Crystal  Symmetry  System  experiment  Method  Remark  Result
Mo$_2$Al$_3$B$_{10}$  P6/mmm  -  -  GGA-PBEsol  -  ρ 4.96 g/cm3; N(E$_F$) 0.35 per eV per atom
Sn$_3$S$_5$Se  R3  atomically thin sheet, 1-layer slab  -  PBE+D3(BJ)  -  cleaving energy 0.33 J/m²
Li3Y4Ir2I6  Pm  -  -  r2SCAN+rVV10, from the Fermi surface  -  average Drude plasma frequency 2.06 eV
TlCuSe  P4/nmm  -  -  r2SCAN with spin-orbit coupling  -  r2SCAN spin splitting at the valence band maximum 0.000 meV; r2SCAN-calculated Rashba SOC parameter α of the VB edge 0.00 eV Å; conduction-band-edge spin splitting calculated with r²SCAN 0.000 meV; Rashba parameter at the conduction band minimum (r2SCAN) 0.00 eV Å; valley splitting at the valence band maximum (r2SCAN) 0.000 meV
Cu$_2$O(AsO$_4$)  C2/m  -  -  r2SCAN meta-GGA  -  ρ 4.73 g/cm3; cohesive energy per atom 4.02 eV atom⁻¹
W$_3$Mo  P4$_2$/mmc  -  -  r2SCAN meta-GGA  -  electronic density of states near the Fermi level (within about 0.2 eV) 0.370 states/eV per atom
Ac2NiMnO6  R-3  -  -  r2SCAN+U  -  computed band gap 1.54 eV
LuSeBr  Pmmn  -  -  r2SCAN+D4  -  average volume per atom 29.6 Å3/atom
BaSrSnO4  P4/nmm  -  -  r2SCAN meta-GGA  -  ρ 6.18 g/cm3; formation energy with respect to competing phases 6 meV per atom; cohesive energy per atom 5.26 eV atom⁻¹
cubic Li$_2$S  -  under biaxial strain of +1.5% in the (110) plane  -  GGA-PBEsol  -  frequency of the lowest Γ-point optical mode (negative values denote imaginary frequencies) 310.6 cm^-1
Na$_3$NiF$_6$  P$\bar{1}$  -  -  r2SCAN+U  -  ρ 3.32 g/cm3
KLaS$_2$  R$\bar{3}$m  at a pressure of 4.5 GPa  -  PET-OMat-S (machine-learned potential)  -  mean phonon thermal conductivity κ$_{ph}$ at a temperature of 300 K 6.151 W/(m·K); κ$_{lat}$ ⊥ c at 300 K 7.002 W/(m·K); κ$_L$ along the c axis at 300 K 4.449 W/(m·K); orientation-averaged phonon thermal conductivity at 300 K for isotopically pure material 6.189 W/(m·K)
rock-salt NbC  -  at a pressure of 2.5 GPa  NbC (Fm-3m) at ambient pressure: electron–phonon coupling constant 0.61  GGA-PBEsol  -  electron-phonon interaction constant lambda 0.783; conduction-electron mean free path at 300 K 4.266 nm
orthorhombic ZnCl$_2$  -  -  -  HSE06 hybrid DFT  -  computed direct band gap 5.59 eV
BaMn$_4$GeAs$_2$  P4/mmm  -  -  r2SCAN meta-GGA  -  ρ 5.65 g/cm3; formation energy with respect to competing phases 17 meV per atom; cohesive energy per atom 3.74 eV atom⁻¹
CaBe2P2  P-3m1  on the lattice of CaBe2As2  -  HSE06@PBE  -  computed lowest direct bandgap 2.554 eV
Cs$_6$FeMo$_2$O$_{10}$  P1  -  -  r2SCAN+U  -  formation energy -1.98 eV atom⁻¹
BeTi$_2$N$_3$  P6$_3$mc  -  -  r2SCAN+rVV10, for the best-conducting or the mean polarisation  -  interband onset energy (interband ε₂ = 1, best-conducting or average polarisation) 0.81 eV; lowest plasmon energy (best-conducting or mean polarization) 11.79 eV
CuTlO$_2$  R$\bar{3}$m  -  -  rVV10+U  doubtful  electronic density of states near the Fermi level (within about 0.2 eV) 0.210 states/eV per atom
NbICl  P$\bar{1}$  -  -  r2SCAN+rVV10  -  ρ 4.79 g/cm3; formation energy with respect to competing phases 172 meV per atom; cohesive energy per atom 4.09 eV atom⁻¹; N(E$_F$) 0.00 per eV per atom
Rb$_2$SnAs$_2$  Ibam  -  -  r2SCAN+rVV10  -  ρ 4.06 g/cm3; formation energy with respect to competing phases -7 meV per atom; cohesive energy per atom 2.80 eV atom⁻¹
tiemannite (HgSe)  -  -  Debye temperature 152 K (zinc blende, from elastic constants)  GGA-PBEsol  -  longitudinal sound velocity v$_l$ (polycrystalline) 2.974 km/s; transverse elastic wave velocity in the polycrystal 1.344 km/s; Θ$_D$ (elastic) 146.9 K
cubic CsSnI3  Pm-3m  -  -  GGA-PBE  -  computed band gap 0.20 eV
RbCa2Nb3O10  P4/mmm  -  -  HSE06 hybrid DFT  -  formation energy -2.85 eV atom⁻¹
Rb$_3$YF$_6$  R3  -  Rb3YF6 (I4/mmm): volume 20.16 Å³/atom (diffraction)  r2SCAN meta-GGA  -  average volume per atom 21.3 Å3/atom
cubic SrF2  Fm-3m  at 15 GPa  SrF2 (Fm-3m) at ambient pressure: volume 15.54 Å³/atom (diffraction)  GGA-PBE  -  average volume per atom 14.3 Å3/atom
NaCl-type KH  -  -  a = 5.71 Å (powder, 300 K), density 1.47 g/cm³ (B1)  GGA-PBEsol  -  cell length a 5.604 Å; ρ 1.514 g/cm3; avg. NN distance r$_{NN}$ 2.802 Å; mean bond length at the K site for 6-fold coordination 2.802 Å
InGaN$_2$  I$\bar{4}$2d  -  -  r2SCAN meta-GGA  -  formation energy -0.34 eV atom⁻¹
LiNO3  R-3c  +2.4% isotropic strain within the (0001) plane  -  PET-OMAD-S (machine-learned potential)  -  total energy per atom referenced to zero strain 3.973 meV per atom; mean biaxial stress (tension positive) 2.624 GPa
NaMnO$_2$  C2/c  -  -  r2SCANh  -  computed band gap 2.31 eV
Si$_3$GeCSn  P1  -  -  r2SCAN meta-GGA  -  electron effective mass 0.23 m_0
SnPb$_3$O$_8$  Immm  -  -  HSE06+D3(BJ)  -  computed band gap 0.39 eV